Calculated properties

| crystal | space group | functional | remark | heat of formation [eV per atom] | expt. |
|---|---|---|---|---|---|
| AlCuTm | P-62m, no. 189 | r2SCAN | - | -0.5 | - |
| Ba4GaAl3 | Pmm2 | r2SCAN | - | -0.3 | - |
| Sc2Nb5Ga3Al20 | Cmmm | r2SCAN | - | -0.4 | - |
| AlPd<sub>3</sub> | Pm-3m, no. 221 | rMS-RPBEl | - | -0.7 | - |
| corundum-type Mg<sub>4</sub>Nb<sub>2</sub>O<sub>9</sub> | - | MACE-MPA-0 (machine-learned potential) | - | -2.8 | formation enthalpy -4424 kJ/mol (powder, DSC heat of reaction of MgO with Nb2O5) |
| BaGdO | P4/nmm, no. 129 | r2SCAN | - | -2.0 | - |
| Hf<sub>2</sub>N<sub>3</sub>Nb | Immm, no. 71 | r2SCAN | - | -1.7 | - |
| BiCs<sub>3</sub>O<sub>9</sub>Ta<sub>2</sub> | P-3m1, no. 164 | vdW-DF-C09 | doubtful: it includes the strain energy of another functional's geometry | -2.3 | - |
| α-ClIn | P2<sub>1</sub>3, no. 198 | BEEF-vdW | - | -1.0 | formation enthalpy -186.2 kJ/mol, or -0.9649 eV/atom (298.15 K) |
| Ge<sub>3</sub>SSeSn<sub>2</sub>Te<sub>3</sub> | R3m, no. 160 | r2SCAN+rVV10 | - | -0.2 | - |
| 3R-Cl<sub>2</sub>Zr | - | PET-OMATPES (a learned potential that was trained on r2SCAN), at its own relaxed structure and not DFT's | - | -1.9 | Cl2Zr (phase not stated): formation enthalpy -502 kJ/mol (298.15 K) |
| Ag<sub>2</sub>AsBa<sub>2</sub>Sb | P-6m2, no. 187 | r2SCAN+rVV10 | - | -0.9 | - |